Simulation summary

When a Prᵢ center in Br1 O1 Pr1 (P4/nmm, #129) (under the most favorable growth conditions for the defect) is calculated with r2SCAN+rVV10 with HSE06 band edges, the formation energy (charge +3, Fermi level at VBM) is -4.15 eV, the formation energy (charge +2, Fermi level at VBM) is -1.40 eV, the formation energy (charge +1, Fermi level at VBM) is 1.97 eV, the formation energy (charge 0, Fermi level at VBM) is 5.91 eV, the formation energy (charge -1, Fermi level at VBM) is 10.67 eV and the formation energy (charge -2, Fermi level at VBM) is 16.01 eV.
When BaCaTaNbO6 (F-43m) is calculated with DFT-PBEsol, the min. optical phonon freq. at Γ (imag. as negative) is -94.79 cm-1.
We ran r2SCAN+U shifted to the HSE06 gap on ZnFeP2O7 (P-1) and found that its zero-frequency electronic refractive index is 1.70, its electronic contribution to the dielectric constant is 2.90, its refractive index n (λ = 589 nm) is 1.72, its long-wavelength refractive-index anisotropy is 0.034, its birefringence at a wavelength of 589 nm is 0.036 and its Abbe number Vd is 57.
We ran DFT-r2SCAN on amorphous Si51Ca49 oxide (remark: a learned potential made the glass) and found that its static dielectric constant is 8.439.
We ran DFT-r2SCAN on K2VO2(PO4) (P21/c) and found that its electron Fröhlich parameter αe is 29.0 and its average LO phonon energy is 34 meV.
When IrPt2Ag (R-3m) is calculated with DFT-r2SCAN, the CIELAB lightness is 87, the a* value is -1, the CIELAB yellow-blue coordinate b* is 3 and the C* is 3.
We ran HSEsol on Ge1 Mn1 (P6/mmm, #191) and found that its density of states within about 0.2 eV of the Fermi energy is 0.378 states/eV per atom, its DOS spin polarization near EF is -12.80 % and its largest atomic spin magnetic moment is 3.976 Bohr magnetons. As measured, Ge1 Mn1 (B20 cubic, P213) has an ordered moment of 1.83 μB (for Mn, 10 K, neutron powder diffraction).
When a two-dimensional crystal of Ga1 In3 Te4 (+1.5% uniaxial strain along the shortest lattice vector) is calculated with DFT (LDA), the orientationally averaged effective hole mass (harmonic average) is 2.584 m_e.
When a (1 1 0) slab of Ag1 Se5 Sn4 (I4/m, #87) (6.5 Å thick) is calculated with DFT-PBEsol, the density of states within about 0.2 eV of the Fermi energy is 0.363 states/eV per atom.
We ran r2SCAN+rVV10 with HSE06 band edges on rhombohedral BaTiO₃(112̄0) with a Bi₂MgO₆(110) overlayer and found that its valence band offset ΔEv (positive if lower in BaTiO₃) is -0.28 eV and its conduction band offset ΔEc (positive if lower in BaTiO₃) is -2.88 eV.
We ran r2SCAN+rVV10 on Ga1 Rh1 Sc2 (Fm3̄m, #225) and found that its net magnetic moment μ is 0.00 Bohr magnetons per atom.
We ran DFT-HSE06 on Br1 H1 I1 Y1 (R3m, #160) and found that its calculated direct band gap is 4.27 eV, its bandgap calculated with spin–orbit coupling (SOC) is 3.78 eV and its calculated lowest direct bandgap including spin-orbit interaction is 4.00 eV.
We ran DFT-r2SCAN on Ho2 O3 (Ia3̄, #206) (remark: without LO-TO splitting) and found that its maximum zone-center phonon frequency (no LO-TO splitting) is 603 cm-1. Measurements on Ho2 O3 (Ia-3) find a highest zone-centre phonon of 590 cm⁻¹ (powder, Raman).
We ran r2SCAN+rVV10 on Rb2SnBr2F2 (Pnma) and found that its shear modulus G is 7 GPa and its tensile modulus is 18 GPa.
We ran r2SCAN+U+rVV10 on LiCaMnCl5 (C2/c) and found that its mean atomic volume is 28.6 Å³ per atom.
We ran DFT-r2SCAN on As1 Co1 P1 (P2₁/c, #14) and found that its conduction-band effective mass is 1.20 m_e.